Sr3Au in P4/mmm / r²SCAN / formation energy from the elements: -0.39 eV per atom
Rb₂ReI₄Br₂ in #12 / r²SCAN+rVV10 / formation energy from the elements: -0.96 eV per atom
Y₂Pd₃Cu₂ in #12 / r²SCAN / formation energy from the elements: -0.62 eV per atom
BaCaNiF₇ in #14 / r²SCAN+U / formation energy from the elements: -3.31 eV per atom
LaAuCd in #189 / r²SCAN / formation energy from the elements: -0.74 eV per atom
Ge₇S₅SeTe in #160 / MACE-MPA-0 (machine-learned potential) / formation energy from the elements: -0.18 eV per atom
C15 NdIr₂ / r²SCAN / formation energy from the elements: -0.78 eV per atom [measured: formation enthalpy = -202.8 kJ/mol (powder, direct synthesis calorimetry)]
PdAg₅ in #65 / r²SCAN / formation energy from the elements: -0.05 eV per atom
A15 Nb₃Sn in #223 / r²SCAN / formation energy from the elements: -0.23 eV per atom [measured: NbSn0.3333 (alloy, Pm-3n): formation enthalpy = -0.1678 eV/atom (298 K, Knudsen effusion mass spectrometry at high temperature)]
K₅LiGe₂O₇ in #14 / r²SCAN / formation energy from the elements: -1.94 eV per atom
MnF₃ in #62 / r²SCAN+U+rVV10 / formation energy from the elements: -2.76 eV per atom [measured: MnF3 (C2/c): formation enthalpy = -261 kcal/mol, or -2.83 eV/atom (298.15 K)]
HfSn in #198 / r²SCAN / formation energy from the elements: -0.29 eV per atom
Pd2Sn3 in P-3m1 / RPA@r²SCAN / formation energy from the elements: -0.34 eV per atom
C₁₀H₁₄N₂NiO₆ in #4 / r²SCAN+rVV10 / formation energy from the elements: -0.50 eV per atom
ordered ScTe₀.₅S₀.₅ in #160 / HSE (remark: doubtful: it includes the strain energy of another functional's geometry) / formation energy from the elements: -1.68 eV per atom
LuMgHgAuS₄ in #10 / HSEsol / formation energy from the elements: -1.16 eV per atom
HfTi₂C₃ in #156 / MS1 / formation energy from the elements: -0.63 eV per atom
PbZnCo₂F₈ in #10 / r²SCAN+U / formation energy from the elements: -2.40 eV per atom
Mg3Pd3Au2 in Pmmm / r²SCAN / formation energy from the elements: -0.62 eV per atom
TlCuO in I-4m2 / r²SCAN / formation energy from the elements: -0.58 eV per atom
ZrRuCoGa in #111 / GGA-PBEsol / formation energy from the elements: -0.53 eV per atom
Na₅GdMo₄O₁₆ in #88 / r²SCAN / formation energy from the elements: -2.41 eV per atom
LiNbO3-type ZnSnO3 in R3c / HSE / formation energy from the elements: -1.59 eV per atom
K₃Fe₂Br₈ in #2 / r²SCAN+U+rVV10 / formation energy from the elements: -1.28 eV per atom
SrZnOS in #63 / r²SCAN / formation energy from the elements: -2.03 eV per atom
ordered Zr₂.₅Ti₂.₅Sn₃ in #38 / r²SCAN / formation energy from the elements: -0.55 eV per atom
InGa₅PSb₅ in #156 / PET-OMat-S (machine-learned potential) / formation energy from the elements: -0.12 eV per atom
TiNb₆Mo₂ in #12 / r²SCAN / formation energy from the elements: -0.05 eV per atom
LaAsS in Pnma / r²SCANh / formation energy from the elements: -1.96 eV per atom
double perovskite Ba₂LuRuO₆, input cell with Fm-3m symmetry / GGA-PBEsol / formation energy from the elements: -2.59 eV per atom
chalcopyrite ZnGeP2 in I-42d / LAK / formation energy from the elements: -0.34 eV per atom [measured: formation enthalpy = -96.7 kJ/mol, or -0.251 eV/atom]
CaLaY2As4 in P2/m / r²SCAN+rVV10 / formation energy from the elements: -1.62 eV per atom